{"compound": "Pb2CdBr6", "space_group": "R-3m", "method": "rVV10", "ΔE_f [eV per atom]": -1.1}
{"compound": "D023 zirconium trialuminide", "method": "RPBE", "ΔE_f [eV per atom]": -0.5, "experiment": "formation enthalpy -206 kJ/mol, or -0.535 eV per atom (at 298 K, by solution calorimetry)"}
{"compound": "NpInNaS4", "space_group": "Imma", "method": "r²SCAN+rVV10", "ΔE_f [eV per atom]": -1.3}
{"compound": "AgCeTlS3", "space_group": "Cmcm", "method": "r²SCAN+rVV10", "ΔE_f [eV per atom]": -1.2}
{"compound": "La2NiGeO6", "space_group": "P21/c", "method": "r²SCAN+U", "ΔE_f [eV per atom]": -2.8}
{"compound": "RuNbTa", "space_group": "I4mm", "method": "DFT-LDA", "remark": "doubtful: it includes the strain energy of another functional's geometry", "ΔE_f [eV per atom]": -0.2}
{"compound": "VTl2KCl5", "space_group": "Immm", "method": "r²SCAN+U+rVV10", "ΔE_f [eV per atom]": -1.5}
{"compound": "aluminum oxyhydroxide", "space_group": "R3m", "method": "vdW-DF-cx", "ΔE_f [eV per atom]": -2.4, "experiment": "AlO(OH) (boehmite, Cmcm): formation enthalpy -1000 kJ/mol (298 K)"}
{"compound": "Ti5FeZn4", "space_group": "P4/mmm", "method": "DFT (r2SCAN)", "ΔE_f [eV per atom]": -0.2}
{"compound": "AuMoTi2", "space_group": "P4/mmm", "method": "mBEEF", "ΔE_f [eV per atom]": -0.4}
{"compound": "Ga2Bi5ScO2", "space_group": "I4/mmm", "method": "DFT (PBEsol)", "ΔE_f [eV per atom]": -0.4}
{"compound": "Sn4CuNi", "space_group": "P4/mmm", "method": "DFT-LDA", "ΔE_f [eV per atom]": -0.1}
{"compound": "VMoP2", "space_group": "P-3m1", "method": "PET-MAD-S 1.6 (machine-learned potential)", "ΔE_f [eV per atom]": -0.8}
{"compound": "K2LiBaBr5", "space_group": "Cmc21", "method": "r²SCAN+rVV10", "ΔE_f [eV per atom]": -2.1}
{"compound": "Th2PbO2", "space_group": "P-3m1", "method": "DFT (r2SCAN)", "ΔE_f [eV per atom]": -2.5}
{"compound": "InB4N4P", "space_group": "R3m", "method": "hybrid DFT (HSE06)", "ΔE_f [eV per atom]": -0.1}